First-principles data

According to r2SCAN, Ag2Sn2Bi in P4/mbm has a shear modulus of 5.2 GPa, a Young's modulus of 15.1 GPa, a Poisson ratio of 0.46, a density of 9.16 g/cm³, a hydrostatic bulk modulus of 62.2 GPa and a universal anisotropy index of 9.1.
According to SOGGA11, argutite (GeO2) (shear strain of +1.5% between the [001] and [110] directions) has a lowest optical phonon at the zone centre (negative if imaginary) of 161.6 cm⁻¹, a mean electronic relative permittivity of 4.121 and a long-wavelength refractive index (mean over directions) of 2.030. As measured, unstrained GeO2 (P42/mnm) has an electronic permittivity of 4.1 (in the basal plane). As measured, unstrained GeO2 (tetragonal, rutile, P42/mnm) has a refractive index of 2.05.
At the LDA level, a sheet of TiSn3S8 in P2/m (1 layer) shows a surface electron affinity of 6.20 eV.
At the LDA+SOC level, the (001) Ni2PtCo3 surface in I41/amd (5.3 Å thick film) shows a computed band gap of 0.00 eV.
According to HSE06, B2 AlRu in Pm-3m (ε_biax = +1.6% in the (110) plane) has a density of states within about 0.2 eV of the Fermi level of 0.638 states/eV per atom, a mean Fermi velocity of 6.601 10⁵ m/s, an energy relative to the unstrained cell of 9.038 meV/atom and a mean in-plane stress, positive in tension of 6.556 GPa.
According to r2SCAN, In4Au5Ni in C2/m has a mean Bader basin volume (Ni) of 15.1 Å³, a mean Bader basin volume (Au) of 22.4 Å³ and a mean Bader basin volume (In) of 19.3 Å³.
At the r2SCAN+rVV10 level, a configurationally random alloy of HgxMn1−xSe (x = 0.5) in F-43m shows a mixing energy of 9.8 meV/atom, an interaction parameter of 0.079 eV per shared site, a net spin moment of 0.00 μB/atom, a density of 6.43 g/cm³ and a volume above Vegard's law of 0.0 %.
At the r2SCAN level, In23.9Ga11.4Sn3.9O60.8 glass (remark: a learned potential made the glass) shows a static dielectric constant of 13.838.
According to PBEsol, ordered Ga0.25Al0.75N in C2/m has a computed band gap of 3.11 eV. In experiments on Ga0.25Al0.75N (alloy, wurtzite, P63mc), the band gap is 5.25 eV (film, 300 K, deep-UV photoluminescence).
At the r2SCAN level, V3MnRh6 in P21/m shows a volume of 13.6 Å³ per atom.
At the r2SCAN+U+rVV10 level, C6H20CoN2O12 in P-1 shows a formation energy of -0.90 eV per atom.
According to r2SCAN+rVV10, ordered CdTe0.25Se0.75 in P-43m has a density of 5.65 g/cm³, an energy above competing phases of 11 meV/atom and a cohesive energy of 2.64 eV/atom.
According to r2SCAN50, ZnLi4N2 in R-3m has a computed band gap of 4.65 eV.
According to r2SCAN+rVV10 shifted to the HSE06 gap, BaTm2Se4 in Pnma has a refractive index at long wavelengths of 2.48, an electronic permittivity of 6.16, a refractive index at 589 nm of 2.65, a birefringence at long wavelengths of 0.052, a birefringence at 589 nm of 0.073 and an onset of direct absorption at 1 per μm of 2.97 eV.
At the r2SCAN+U level, CrAl2AcO6 in C2/c shows a hole mass (along b) of 7.1 m_e, a hole mass (at 2° from the normal to the bc plane) of 7.5 m_e and a hole mass (at 2° from c) of 10 m_e.
According to PBEsol+DMFT, IrNi5Co in I4mm has a computed band gap of 0.00 eV.
At the r2SCAN+rVV10 level, a bilayer of BiI3 (remark: this method failed a lab check: normal stiffness) shows a normal stiffness of 31.0 GPa/nm.
At the r2SCAN+rVV10 with HSE06 band edges level, the barium self-interstitial in TiBa4Sb4 in P42/nmc (remark: further charges may be stable) shows a zero phonon line (electron capture at charge +2) of 0.62 eV, a relaxation energy (electron capture at charge +2) of 0.20 eV, a mean phonon energy (electron capture at charge +2) of 15 meV, a lower bound on the Huang Rhys factor (electron capture at charge +2) of 13.1, a classical barrier to nonradiative capture (electron capture at charge +2) of 0.22 eV and an emission peak if radiative (electron capture at charge +2) of 0.42 eV.
At the r2SCAN+rVV10 with HSE06 band edges level, R-3c Ga2O3(01-12) on P-421m BaSe3(001), fit 2 shows a valence offset (film less substrate) of -2.05 eV and a conduction offset (film less substrate) of 0.727 eV.
At the r2SCAN level, beta′-RuTa shows a bulk modulus of 270 GPa.
According to r2SCAN, Al16Ir7Sc6 in Fm-3m has a site moments (Sc) of 0.07 μB.
At the r2SCAN+rVV10 level, Tl4SnS4 in P21/c shows an electrons per atom (filled shells, S 3p) of 4.6 and a band centre from the valence band top (filled shells, S 3p) of -2.05 eV.
According to r2SCAN, pekovite (SrSi2B2O8) (T = 600 K) has a cubic forces at classical thermal displacements percent of harmonic of 17, a four phonon percent of heat carrying phonons scattering of 14 and a tunnelling percent of conductivity of 30.
According to r2SCAN+rVV10, Sr2Ca2Bi2Se in I4/mmm has an electron density of states mass of 0.14 m_e, an effective density of conduction states at 300 K of 1.4e+18 per cm³, a distance to the next conduction band of 0.26 eV, a hole mass of 0.40 m_e, a hole density of states mass of 0.80 m_e and an effective density of valence states at 300 K of 1.8e+19 per cm³.